monoclinic copper chromium selenophosphate (space group C2, monoclinic) was studied in r2SCAN+rVV10, where its crystal density equals 4.88 g cm⁻³. Within r2SCAN+rVV10, monoclinic CdBiO₂Cl (space group P2₁/m, monoclinic) is found to have a Pugh's ratio B/G of 2.77, a longitudinal speed of sound of 3.50 km/s, a speed of sound (transverse waves) of 1.73 km/s, an average sound speed v_avg of 1.94 km/s, a Debye characteristic temperature of 218 K and an amorphous limit of the lattice thermal conductivity of 0.55 W/(m K). Within HSE06, orthorhombic PbRb₂Sb₂ (space group Ibam, orthorhombic) is found to have a calculated bandgap of 0.87 eV. Ba2Sr6Ir (space group Fm-3m) was studied in r2SCAN, where its net spin moment μS from a spin-orbit calculation equals 0.59 μB per formula unit. Within r2SCAN+rVV10, triclinic BiPbAsO₅ (space group P1̄, triclinic) is found to have a formation enthalpy of -1.48 eV atom⁻¹. Within r2SCAN, tetragonal Pt₂Sc₂La₂O (space group I4/mmm, tetragonal) is found to have a bulk resistivity times mean free path along the axis where the product is largest of 17.2 ×10⁻¹⁶ Ω m². Within r2SCAN0, orthorhombic manganese(II) oxide (space group Cmc2₁, orthorhombic) ((001) in-plane biaxial strain of -3%, no out-of-plane cell relaxation) is found to have a calculated bandgap of 3.03 eV. As measured, unstrained MnO (Fm-3m) has a band gap of 3.6 eV. Within r2SCAN with HSE06 band edges, Li on Sr's site in tetragonal SrZrO3 (space group I4/mcm) (in the growth that favours it most) (remark: further charges may be stable; The perfect crystal gains by a distortion that a defect or a carrier set off in another calculation, so it is probably unstable at 0 K, and these numbers are for the undistorted form) is found to have a formation energy with the Fermi level at midgap of 0.45 eV. rhombohedral ordered Mg₀.₂Hg₀.₈S₀.₈Se₀.₂ (space group R3m, rhombohedral) ((0001)-plane biaxial strain: -1.6%) was studied in PBEsol+D3(BJ) (remark: doubtful: the gap is so narrow that the bands may be crossed or inverted), where its calculated bandgap equals 0.05 eV. Rb3AuI2 (space group Immm) was studied in r2SCAN+rVV10 shifted to the HSE06 gap, where its energy at which direct absorption first reaches 1 per micrometre equals 3.98 eV, its calculated offset of the absorption onset above the band gap equals 0.03 eV, its energy at which direct absorption first reaches 10 per micrometre equals 4.02 eV, its direct absorption coefficient at 589 nm equals 0.00 per μm and its ideal solar cell efficiency η (thickness L = 0.5 μm, direct absorption) equals 0.0 %. orthorhombic Ga₈Pd₃La₃ (space group Immm, orthorhombic) was studied in r2SCAN, where its bulk modulus K equals 90 GPa. A slab model of the (110) surface of AgPd₂Sb (approximately 9 Å thick, indexed in the unit cell of the ordered structure) was studied in BLYP, where its work function equals 4.20 eV. Within r2SCAN, orthorhombic CoFe₃ (space group Cmmm, orthorhombic) is found to have an unscreened Drude plasma energy of 6.46 eV, a minimum Drude plasma frequency over polarization directions of 6.27 eV, an energy of the lowest plasmon mode of 7.07 eV, a plasmonic figure of merit −ε′/ε″ at 633 nm of 0.22, an αs (opaque sample) of 37 % and a fraction of daylight transmitted by a 10-nm-thick film of 25 %. Within r2SCAN+SOC, monoclinic ordered CsCuTe₀.₇₅Se₀.₂₅ (space group Cm, monoclinic) is found to have a calculated bandgap of 1.70 eV. monoclinic Cu₂RhMg₈ (space group C2/m, monoclinic) was studied in r2SCAN, where its unscreened plasma frequency equals 5.74 eV, its root-mean-square Fermi velocity equals 8.23 ×10⁵ m/s, its interconnect figure of merit ρλ equals 12.8 ×10⁻¹⁶ Ω m², its minimum plasma energy ħω_p equals 4.92 eV, its ωp,max equals 6.28 eV and its figure of merit ρλ along the optimal transport axis equals 10.8 ×10⁻¹⁶ Ω m². Within r2SCAN+U, rhombohedral CoMgF₆ (space group R3̄, rhombohedral) is found to have a net spin moment of 0.00 μ_B/atom. orthorhombic yttrium indium oxide (space group Pnma, orthorhombic) ((010) in-plane biaxial strain of +1.6%, no out-of-plane cell relaxation) was studied in r2SCAN, where its average nearest-neighbor distance equals 2.186 Å, its minimum distance from In to its nearest neighbors equals 2.154 Å and its largest In–ligand distance in the first coordination shell equals 2.221 Å. Within r2SCAN, tetragonal AuIr₄La₂Ge₃ (space group P4̄m2, tetragonal) is found to have an unscreened Drude plasma energy of 3.24 eV, a minimum Drude plasma frequency over polarization directions of 1.85 eV, an energy of the lowest plasmon mode of 14.36 eV, a plasmonic figure of merit −ε′/ε″ at 633 nm of 0.01, an αs (opaque sample) of 45 % and a fraction of daylight transmitted by a 10-nm-thick film of 26 %. Within PBEsol, monoclinic praseodymium trihydride (space group C2/m, monoclinic) is found to have a G-modulus of 40 GPa and an E of 104 GPa. A random mixed crystal of Ni₀.₂₅Co₀.₇₅Si (space group P2₁3, cubic) was studied in r2SCAN, where its alloy formation energy relative to the end members equals -13.3 meV per atom, its regular-solution coefficient of the mixing energy equals -0.142 eV per shared site, its crystal density equals 6.78 g cm⁻³ and its relative volume of mixing ΔV_mix/V_Vegard equals -0.3 %. BaSrLaBiO6 (space group P-1) was studied in r2SCAN, where its band gap pressure coefficient equals 36.8 meV/GPa, its calculated ∂Eg/∂(ln V) equals -4.27 eV, its calculated V(∂Eg^dir/∂V) equals -6.06 eV and its bulk modulus equals 116 GPa. Within PBEsol, AuIn3As2Te2 (space group P-4m2) (+6.75% shear strain between [110] and [001]) is found to have a lowest ω_opt(Γ) (< 0 if imaginary) of 19.06 cm-1. HfRhPtCu (space group Pmmm) was studied in r2SCAN, where its unscreened Drude plasma energy equals 2.93 eV, its minimum Drude plasma frequency over polarization directions equals 2.85 eV, its energy of the lowest plasmon mode equals 13.88 eV, its αs (opaque sample) equals 44 %, its fraction of daylight transmitted by a 10-nm-thick film equals 10 % and its hyperbolic window width equals 0.00 eV. Within r2SCAN+rVV10 with HSE06 band edges, a bismuth monovacancy (V_Bi) in cubic Bi₄Au₃Sm₃ (space group I4̄3d, cubic) is found to have a N_unpaired (q = +1) of 0.00, a N_unpaired (q = 0) of 1 and a N_unpaired (q = -1) of 0.00. Within r2SCAN, the Ca/CdSe (101̄0) interface is found to have a specific interfacial energy of -4.46 J/m^2. Antimony replacing tin (Sb_Sn) in cubic barium stannate was studied in DD-RSH-CAM (remark: further charges may be stable), where its (+/0) thermodynamic transition level above the valence band edge equals 3.70 eV and its (+/0) thermodynamic transition level below the conduction band edge equals 0.00 eV. tetragonal CoLaC₂ (space group P4₁, tetragonal) was studied in PBEsol+DMFT, where its max. long-lived d moment (PM state) equals 0.109 Bohr magnetons, its instantaneous d-shell moment (maximum over sites) equals 1.428 Bohr magnetons and its m*/m_band equals 1.242. trigonal Cd₂OS (space group P3m1, trigonal) was studied in HISS, where its calculated occupied-unoccupied gap equals 1.047 eV. Within r2SCAN, rhombohedral Ti₃MgLi₂Sb₂Te₃ (space group R3m, rhombohedral) is found to have a net spin moment of 0.00 μ_B/atom. Within BEEF-vdW, triclinic KSbSe₂ (space group P1̄, triclinic) is found to have a cell volume per atom of 35.3 Å3/atom. Experimentally, KSbSe2 (P-1) has a volume of 30.48 Å³/atom (diffraction). Within r2SCAN, the 119Sn Mössbauer spectrum of monoclinic Sn₂PtMg (space group P2₁/m, monoclinic) is found to have a Sn isomer shift δ (vs. CaSnO₃ or SnO₂) of 2.06 mm/s, a quadrupole splitting (QS) at the Sn site of -0.54 mm/s, a zz component of the Sn electric-field-gradient tensor in its principal axis system of 6.37 ×10²¹ V/m² and an electric field gradient asymmetry η at the tin nucleus of 0.38. monoclinic C₁₀H₈O₄ (space group C2/c, monoclinic) was studied in r2SCAN+rVV10, where its electron effective mass me* at 2° to [101̄] equals 0.87 m_e, its electron effective mass me* at 15° to [101] equals 2.2 m_e and its conduction-band effective mass along b equals 13 m_e.